With DFT-r2SCAN, we obtain for the (101) surface plane of ordered Ba0.25Sr0.75TiO3 (P4/mmm, no. 123) (outermost layer a half layer of BaO, subsurface TiO2, from the bulk band edges) a surface ionisation energy of 4.91 eV.
With DFT-r2SCAN, we obtain for MgMn6As4 (P-6m2, no. 187) a Mn 3d electron count per atom (filled states) of 5.6, an occupied Mn 3d band center relative to the Fermi level of -3.22 eV, an As 4s electron count per atom (filled states) of 1.7, an occupied As 4s band center relative to the Fermi level of -12.03 eV, an As 4p electron count per atom (filled states) of 4.3 and an occupied As 4p band center relative to the Fermi level of -4.11 eV.
Calculations on CoMn7(PO4)12 (P1, no. 1) with r2SCAN+U yield a degree of spin polarisation at the Fermi energy of -99 %.
Calculations on AgMgInF6 (P42nm) with DFT-r2SCAN yield an Ag 4d electron count per atom (filled states) of 9.9, an occupied Ag 4d band centre relative to the VBM of -0.82 eV, an In 5s electron count per atom (filled states) of 0.4, an occupied In 5s band centre relative to the VBM of -7.00 eV, an In 5p electron count per atom (filled states) of 0.5 and an occupied In 5p band centre relative to the VBM of -5.31 eV.
Calculations on half-Heusler MnCuSb with DFT-r2SCAN yield a calculated VBM–CBM gap of 0.00 eV. As measured, it has a band gap of 0 eV (a metal, no gap).
With DFT-HSE06, we obtain for C10H6Br4Cl2CuN2 (C2/c, no. 15) a magnitude of the largest Cu magnetic moment within atomic spheres of 0.68 μB.
With DFT-r2SCAN, we obtain for the (001) surface of Hf2N2S (Immm) (ending in half a plane of S over Hf) a perpendicular relaxation of the outermost sulfur atoms away from the slab's central plane of -0.12 Å.
Calculations on AuGeS (Pmn2_1, no. 31) with DFT-r2SCAN yield a R at λ = 450 nm of 47 %, a R at λ = 550 nm of 43 %, a R at λ = 633 nm of 44 % and a R at λ = 650 nm of 44 %.
Calculations on NbPd2Pt (Pmmn) with DFT-r2SCAN yield a ρλ along the worst axis of 22.7 ×10⁻¹⁶ Ω m².
With r2SCAN+rVV10 with HSE06 band edges, we obtain for the PtCoO2(0001)/Sc2S3(001) contact (remark: this method failed a lab check: a barrier's change between two metals on one substrate) an n-type Schottky barrier height of 0.305 eV and a p-type Schottky barrier height of 1.63 eV.
Calculations on the (130) surface plane of NaFeF3 (Cmcm, no. 63) (outermost layer NaF, subsurface 2 F) with r2SCAN+U yield a perpendicular relaxation of the outermost fluorine atoms away from the slab's central plane of 0.21 Å and a perpendicular relaxation of the outermost sodium atoms away from the slab's central plane of -0.11 Å.
With DFT-r2SCAN, we obtain for MnRhPt2 (P4/mmm, no. 123) a formation energy per atom of -0.44 eV per atom.
With DFT-r2SCAN, we obtain for the Mössbauer signal from 119Sn nuclei in ZrV6Sn6 (P6/mmm, no. 191) a mean isomer shift δ with respect to CaSnO3 or SnO2 of 1.77 mm/s.
Calculations on YCrSbO6 (P-31c) with r2SCAN+U yield a crystallographic density Dx of 5.42 g/cm³.
With r2SCAN+rVV10, we obtain for Sb2O3 (Pnma, no. 62) (spin-unpolarized) a calculated VBM–CBM gap of 3.29 eV. When Sb2O3 (phase not stated) is measured, the band gap is 4.2 eV.
With DFT-r2SCAN, we obtain for NiCuIn2Bi4 (P3m1, no. 156) an average volume per atom of 25.7 Å³ per atom.
With r2SCAN+rVV10, we obtain for P-3m1 CaMg2Bi2(0001) on P63/mmc MoS2(0001) a work of separation per unit area of 0.458 J/m2 and a closest atomic contact across the interface of 2.71 Å.
With r2SCAN+rVV10, we obtain for CaInBi2 (P4/mmm, no. 123) a width of the hyperbolic region of 0.00 eV and a mean imaginary dielectric constant ε₂ due to interband transitions at wavelengths of 800 to 2500 nm of 46.
With DFT-r2SCAN, we obtain for Mg4ZrTa3N8 (R-3m) (remark: metallic, and in good metals electrons carry most of the heat) a Pugh's ductility index (B/G) of 1.41, a longitudinal acoustic velocity of 7.25 km s⁻¹, a transverse speed of sound of 4.37 km s⁻¹, an average elastic wave velocity vm of 4.83 km s⁻¹, a Debye characteristic temperature of 655 K and a minimum lattice contribution to the thermal conductivity of 1.8 W/mK.
Calculations on the (100) surface plane of LiMgBN2 (I-4m2, no. 119) (11.3 Å thick layer) with DFT-HSE06 yield a surface energy per unit area of 0.72 J/m2.
Calculations on Hf2TaSe4Te2 (C2/m, no. 12) with r2SCAN+D3(BJ) yield a formation energy per atom of -1.11 eV per atom.
With r2SCAN+rVV10 with HSE06 band edges, we obtain for rhenium substituting for molybdenum in 3R-MoSeS (R3m, no. 160) a number of singly occupied orbitals in the +1 charge state of 0.00 and a number of singly occupied orbitals in the 0 charge state of 1.
Calculations on Cu2AgGa (Pmmn, no. 59) with DFT-r2SCAN yield a calculated VBM–CBM gap of 0.00 eV.
With DFT-r2SCAN, we obtain for Nb2Ni2Rh (P4/mbm, no. 127) an EFG tensor eigenvalue Vzz for Nb of -2.87 ×10²¹ V/m², an EFG asymmetry parameter η at the Nb site of 0.75, a magnitude of CQ(Nb) of 22.2 MHz, a highest nuclear quadrupole resonance frequency of niobium of 3.52 MHz, an EFG tensor eigenvalue Vzz for Ni of 6.29 ×10²¹ V/m² and an EFG asymmetry parameter η at the Ni site of 0.45.